When Na2PuCuSb2 (space group Pmc21) is calculated with HSE06, the calculated band-gap energy is 0.00 eV.
We ran TASK on AlZn2SbO6 (space group R3) and found that its calculated band-gap energy is 3.67 eV.
When Sr2Cu2CmRuO9 (space group P3m1) is calculated with r2SCAN, the calculated band-gap energy is 0.00 eV.
When LaRh3As2 (space group C2/m) is calculated with r2SCAN, the calculated band-gap energy is 0.00 eV.
We ran CAM-B3LYP on C5H5BrNO4Re (space group P-1) (at 3 GPa) and found that its calculated band-gap energy is 6.94 eV.
We ran HSE06 on KNaAgPS4 (space group I-4) and found that its calculated band-gap energy is 3.21 eV.
We ran HSE06 on disodium phosphate (Na2HPO4) (space group P21) and found that its calculated band-gap energy is 6.76 eV.
We ran HSE06 on LiAc2TcO6 (space group P21/c) and found that its calculated band-gap energy is 1.59 eV.
We ran rev-vdW-DF2 on Al3GaTeSe3 (space group Cm) and found that its calculated band-gap energy is 0.98 eV.
We ran HSE06 on La4Gd2O9 (space group C2/m) and found that its calculated band-gap energy is 4.94 eV.
When V4I3Br5 (space group Cm) is calculated with r2SCAN+D3(BJ) (remark: not the ground state), the calculated band-gap energy is 2.00 eV.
When OsBe4Si (space group F-43m) is calculated with r2SCAN, the calculated band-gap energy is 0.00 eV.
When SrRhIrO6 (space group P312) is calculated with r2SCAN, the calculated band-gap energy is 0.05 eV.
When Sc5AsTe5 (space group C2/m) is calculated with r2SCAN+rVV10, the calculated band-gap energy is 0.00 eV.
We ran r2SCAN on Cu2TiO4 (space group P2) and found that its calculated band-gap energy is 0.49 eV.
When cubic vacancy-ordered double perovskite rubidium hexaiodotellurate (at the r2SCAN+rVV10 geometry) is calculated with PBE0, the calculated band-gap energy is 2.30 eV. In the lab, Rb2TeI6 (P4/mnc) shows an optical gap of 1.43 eV (optical).
We ran HSE06 on Ga4Al2N4SbP (space group Cm) (-1.5% (100) biaxial strain) and found that its calculated band-gap energy is 0.00 eV.
When sulfur (S) (space group P21/c) (P = 4 GPa) is calculated with HSE06+D3(BJ), the calculated band-gap energy is 2.97 eV. Experimentally, S (Fddd) at ambient pressure has a band gap of 2.65 eV (direct).
When MgZnS2 (space group P-4m2) is calculated with DD-r2SCANH with spin-orbit coupling, the calculated band-gap energy is 4.62 eV.
We ran HSE06 on SrNiCo2F8 (space group P2/m) and found that its calculated band-gap energy is 5.16 eV.
We ran BEEF-vdW on hexagonal Sb2Te (space group P-3m1) (+3% biaxial strain in the (0001) plane, other dimensions held) and found that its calculated band-gap energy is 0.00 eV.
When Sr2Ag4InGe3 (space group P-4m2) is calculated with r2SCAN, the calculated band-gap energy is 0.00 eV.
We ran HSE06 on C11H14N2O4 (space group P-1) and found that its calculated band-gap energy is 2.78 eV.
We ran GLLB-SC on MgAg2SnTe4 (space group I-4) (+2.4% strain along the [100] axis, no transverse cell relaxation) and found that its calculated band-gap energy is 0.91 eV.